Al3Sc2In2N7 in I4/mmm
functional: r2SCAN
lattice constant a: 3.135 Å
lattice constant c: 30.32 Å
density: 5.559 g/cm³
mean distance to the nearest neighbour: 2.057 Å
shortest distance from N to its first shell of neighbours: 1.907 Å
longest distance from N to its first shell of neighbours: 2.420 Å

orthorhombic lead tin sulfide (PbSnS3) in Pnma, #62
functional: r2SCAN+rVV10
elastic constant (C11): 41.0 GPa
elastic constant (C12): 24.1 GPa
elastic constant (C13): 24.1 GPa
elastic constant (C22): 102 GPa
elastic constant (C23): 25.0 GPa
elastic constant (C33): 60.3 GPa

orthorhombic iron aluminum silicide (Fe3Al2Si4) in Cmcm, #63
functional: BLYP
lattice constant a: 3.680 Å
lattice constant b: 12.400 Å
lattice constant c: 10.261 Å
observed: a = 3.669, b = 12.385, c = 10.147 Å (293 K, diffraction, on the paper's own axes)

Co3GeSe5 in P2/m
functional: r2SCAN
resistivity times mean free path along worst axis: 84.0 ×10⁻¹⁶ Ω m²
spin polarisation of current: 76 %

triclinic C8H20Br2CoO6 in P-1, #2
functional: r2SCAN+rVV10
hole mass (at 17° from the normal to the bc plane): 12 m_e
hole mass (at 2° from b): 14 m_e

monoclinic Ho2Si4CN6 in P21/c, #14, P incorporated on the C sublattice, in the growth that favours it most
functional: r2SCAN with HSE06 band edges
remark: further charges may be stable
formation energy with Fermi level in mid gap: 2.52 eV

triclinic barium gold fluoride (BaAuF6) in P-1, #2
functional: r2SCAN
Neel temperature: 6.3 K
mean field temperature: 19 K
Curie Weiss temperature: -19 K
magnon bandwidth: 10 meV
fastest magnon speed: 10 km/s
slowest magnon speed: 0.32 km/s

orthorhombic CaNi2O3(O2) in Pmmn, #59, at 300 K
functional: r2SCAN+U
frequency below which heat is carried (50%): 75 cm-1
frequency below which heat is carried (90%): 202 cm-1

orthorhombic Pd2Si (palladium silicide) in Pnma, #62, (100) face, terminated by Pd over Pd and 2 Si
functional: r2SCAN
work function: 4.72 eV
observed: Pd2Si (P-62m): work function = 5.1 eV (approximate mid-value of reported values)

monoclinic calcium uranium hafnium nitride (Ca2UHfN4) in P2/m, #10
functional: r2SCAN
mean Bader charge (Ca): 1.41 e
mean Bader charge (U): 2.15 e
mean Bader charge (Hf): 2.31 e
mean Bader charge (N): -1.82 e

tetragonal intermetallic Sc4Co3Ga16 in P4/mmm, #123
functional: r2SCAN
reflectance (450 nm): 55 %
reflectance (550 nm): 58 %
reflectance (633 nm): 57 %
reflectance (650 nm): 57 %

orthorhombic Ca7Ge3P2 in Cmmm, #65
functional: r2SCAN, with independent particles
film's extinction coefficient k at 193 nm: 1.39
film's refractive index n at 193 nm: 1.02

orthorhombic intermetallic Ti3Ru4Sn in Pmmm, #47
functional: r2SCAN
mean Bader charge (Ti): 1.48 e
mean Bader charge (Ru): -1.23 e
mean Bader charge (Sn): 0.46 e

66.7Al2O3·23.3MgO·10SrO glass
functional: r2SCAN+rVV10
remark: a learned potential made the glass
Cahill-Pohl minimum thermal conductivity at 300 K: 1.3 W/(m K)
Cahill-Pohl minimum thermal conductivity at high temperature: 1.7 W/(m K)
longitudinal speed of sound: 7.34 km/s
transverse speed of sound: 4.08 km/s

Ag2CuAsO4 in P1
functional: r2SCAN
electron mass (at 28° from the normal to the ac plane): 0.49 m_e
electron mass (at 23° from a): 1.2 m_e
electron mass (at 27° from c): 2.6 m_e

monoclinic C18H10N2O2S2 in Cc, #9
functional: r2SCAN+rVV10
hole mass (along c): 3.3 m_e

hexagonal intermetallic ScNiGa in P63/mmc, #194
functional: PET-OMat-S (machine-learned potential)
lowest optical phonon at the zone centre (negative if imaginary): 80.24 cm⁻¹

cubic intermetallic FeIrAl2 in Fm-3m, #225
functional: r2SCAN
largest atomic moment: 1.21 μB
magnetisation: 0.00 T
size of the spin polarisation at Fermi level: 0.00 %
lead of parallel spins over the best other order: -55 meV per magnetic atom

monoclinic ScTaO4 (scandium tantalate) in P21/c, #14
functional: r2SCAN
elastic constant (C44): 150 GPa
elastic constant (C55): 115 GPa
elastic constant (C66): 172 GPa
elastic constant (C15): 38.3 GPa
elastic constant (C25): -27.1 GPa
elastic constant (C35): 36.1 GPa

hexagonal intermetallic BaSrIn6 in P-6m2, #187
functional: r2SCAN
unscreened plasma energy of free electrons: 4.11 eV
least unscreened plasma energy over polarisations: 3.49 eV
lowest plasmon: 10.28 eV
plasmonic quality −ε1/ε2 at 633 nm: 0.69
sunlight absorbed by an opaque piece: 35 %
daylight through a 10 nm film: 27 %

tetragonal BeZnSi2As4 in I-4, #82, mobile holes (h⁺)
functional: HSE06 with spin–orbit coupling
highest power factor over relaxation time (with a coefficient of at least 100 microvolt per K, 300 K): 8.0 ×10¹⁰ W/(m K² s)
highest power factor over relaxation time (with a coefficient of at least 100 microvolt per K, 600 K): 32 ×10¹⁰ W/(m K² s)

orthorhombic strontium zirconium oxide (Sr2ZrO4) in Pbam, #55, (010) face, 5.1 Å film
functional: PBEsol
surface electron affinity: 1.46 eV

monoclinic titanium palladium platinum germanide (Ti2PdPtGe2) in Pm, #6
functional: r2SCAN
hole mass (at 10° from a): 1.2 m_e
hole mass (along b): 1.2 m_e
hole mass (at 10° from the normal to the ab plane): 1.2 m_e

Y4Si7 in C2/m
functional: r2SCAN
electrons per atom (filled shells, Y 4d): 2.3
band centre from the Fermi level (filled shells, Y 4d): -2.90 eV
electrons per atom (filled shells, Si 3p): 2.9
band centre from the Fermi level (filled shells, Si 3p): -4.23 eV

ErMn6Ge6 in P6/mmm
functional: r2SCAN
shear modulus: 97.7 GPa
Young's modulus: 236 GPa
Poisson ratio: 0.21
density: 8.24 g/cm³
hydrostatic bulk modulus: 135 GPa
universal anisotropy index: 0.11

tetragonal intermetallic AgAu4Zn2 in I4/mmm, #139
functional: r2SCAN
electrons per atom (filled shells, Ag 4d): 9.8
band centre from the Fermi level (filled shells, Ag 4d): -5.24 eV
electrons per atom (filled shells, Au 5d): 9.8
band centre from the Fermi level (filled shells, Au 5d): -4.72 eV
electrons per atom (filled shells, Zn 3d): 10
band centre from the Fermi level (filled shells, Zn 3d): -7.73 eV

monoclinic Ca4Te3S in P2/c, #13
functional: r2SCAN+rVV10
elastic constant (C11): 84.1 GPa
elastic constant (C12): 23.0 GPa
elastic constant (C13): 29.8 GPa
elastic constant (C22): 83.4 GPa
elastic constant (C23): 29.6 GPa
elastic constant (C33): 77.1 GPa

La18.18Si18.18O63.64 glass, Cl incorporated on the O site
functional: HSE06
remark: this method missed its lab check; a learned potential made the glass; only 2 of 6 sites gave a value
standard deviation over sites of the vertical level above valence band (charge -1 to 0): 0.13 eV

rhombohedral magnesium zinc tin oxide (Mg3ZnSn2O8) in R-3m, #166
functional: PET-OMAD-S (machine-learned potential)
lowest optical phonon at the zone centre (negative if imaginary): 144.1 cm⁻¹
mean lattice thermal conductivity at 300 K: 16.31 W/(m K)
lattice thermal conductivity across the c axis at 300 K: 16.09 W/(m K)
lattice thermal conductivity along the c axis at 300 K: 16.76 W/(m K)
mean lattice thermal conductivity at 300 K with a single isotope of each element: 16.82 W/(m K)

monoclinic indium aluminum arsenide (In3AlAs4) in Pm, #6
functional: r2SCAN
mean distance from the As site to its 4 nearest neighbours: 2.598 Å

tetragonal yttrium cobalt arsenide (YCo4As2) in P42/mnm, #136
functional: r2SCAN
field gradient Vzz (Y): -3.17 ×10²¹ V/m²
field gradient's asymmetry (Y): 0.39
field gradient Vzz (Co): -1.47 ×10²¹ V/m²
field gradient's asymmetry (Co): 0.93
quadrupole coupling size (Co): 14.9 MHz
highest NQR line (Co): 2.89 MHz

tetragonal intermetallic La4MgIn3 in I4/mmm, #139
functional: r2SCAN
resistivity times mean free path along worst axis: 29.0 ×10⁻¹⁶ Ω m²